{"compound": "HfSiO4", "space_group": "I41/amd", "system": "+1.5% uniaxial strain along [001]", "method": "PBEsol", "softest optical mode frequency at q = 0 (negative if unstable) [1/cm]": 139.3}
{"compound": "TiS2", "space_group": "P63mc", "method": "HSE06+D3(BJ)", "softest optical mode frequency at q = 0 (negative if unstable) [1/cm]": 36.90}
{"compound": "ordered Mg2.5Cd0.5Zn2Sn", "space_group": "I4/mmm", "system": "under biaxial strain of +1.6% in the (001) plane", "method": "PBEsol", "softest optical mode frequency at q = 0 (negative if unstable) [1/cm]": 28.29}
{"compound": "RhCu5", "space_group": "P4/mmm", "method": "SevenNet-l3i5 (machine-learned potential)", "softest optical mode frequency at q = 0 (negative if unstable) [1/cm]": 89.75}
{"compound": "Tl6MoO12", "space_group": "R-3", "method": "PET-OMAD-S (machine-learned potential)", "softest optical mode frequency at q = 0 (negative if unstable) [1/cm]": -98.07}
{"compound": "GeSn4C", "space_group": "Cm", "method": "HSE06", "softest optical mode frequency at q = 0 (negative if unstable) [1/cm]": 39.14}
{"compound": "Zn8Se3Te5", "space_group": "P3m1", "method": "Stillinger-Weber (force field)", "softest optical mode frequency at q = 0 (negative if unstable) [1/cm]": 25.32}
{"compound": "2H-MoTe2", "space_group": "P63/mmc", "system": "under biaxial strain of -1% in the (0001) plane", "method": "r2SCAN+rVV10", "softest optical mode frequency at q = 0 (negative if unstable) [1/cm]": 23.79, "lattice thermal conductivity (κxx + κyy + κzz)/3 at 300 K [W m-1 K-1]": 18.69, "lattice thermal conductivity κ⊥ (normal to c) at 300 K [W m-1 K-1]": 26.74, "c-axis lattice thermal conductivity at 300 K [W m-1 K-1]": 2.605, "isotopically pure lattice thermal conductivity κ_pure at 300 K, averaged over x, y and z [W m-1 K-1]": 19.98, "experiment": "unstrained MoTe2 (P63/mmc): thermal conductivity = 19 W/(m K) (single crystal, in the basal plane, 300 K, beam-offset TDTR), thermal conductivity = 2.5 W/(m K) (single crystal, along c, 300 K, TDTR)"}